{"formula": "AuLi3Se2", "sg": "Ibam, No. 72", "xc": "DFT (r2SCAN)", "electrons per atom (filled shells, Au 5d)": 9.6, "band centre from the valence band top (filled shells, Au 5d) [eV]": -3.10, "electrons per atom (filled shells, Se 4p)": 5.2, "band centre from the valence band top (filled shells, Se 4p) [eV]": -1.99}
{"formula": "Y4Al4O11", "sg": "P1", "case": "O vacancy, site 1a at 0.22 0.84 0.71", "xc": "r2SCAN with HSE06 band edges", "remark": "The perfect crystal gains by a distortion that a defect or a carrier set off in another calculation, so it is probably unstable at 0 K, and these numbers are for the undistorted form", "transition level above valence band (+1/0) [eV]": 0.49, "transition level below conduction band (+1/0) [eV]": 2.28, "transition level above valence band (0/-1) [eV]": 2.08, "transition level below conduction band (0/-1) [eV]": 0.69, "transition level above valence band (-1/-2) [eV]": 2.46, "transition level below conduction band (-1/-2) [eV]": 0.30}
{"formula": "Br4Cl2Cs2Te", "sg": "I4/mmm, No. 139", "xc": "r2SCAN+rVV10", "quadrupole coupling size (Cl) [MHz]": 32.1, "highest NQR line (Cl) [MHz]": 16.0}
{"formula": "PbNi3(P2O7)2", "sg": "P21/c", "xc": "r2SCAN+U", "field gradient Vzz (Pb) [×10²¹ V/m²]": -8.56, "field gradient's asymmetry (Pb)": 0.58}
{"formula": "KS3U", "sg": "Pm-3m, No. 221", "xc": "r2SCAN+rVV10", "calculated band gap [eV]": 1.02}
{"formula": "rhombohedral bismuth(III) telluride", "case": "+1.6% uniaxial strain along [0001]", "xc": "HSE06+D3", "calculated band gap [eV]": 0.93, "expt.": "unstrained Bi2Te3 (R-3m): band gap = 0.21 eV"}
{"formula": "CsNaO16Sr12Tl6", "sg": "P3m1, No. 156", "xc": "r2SCAN+rVV10", "volume [Å³/atom]": 19.6}
{"formula": "CaMg3Zn8", "sg": "P3m1, No. 156", "xc": "DFT (r2SCAN)", "permittivity at 633 nm (ε1)": -22, "permittivity at 633 nm (ε2)": 30}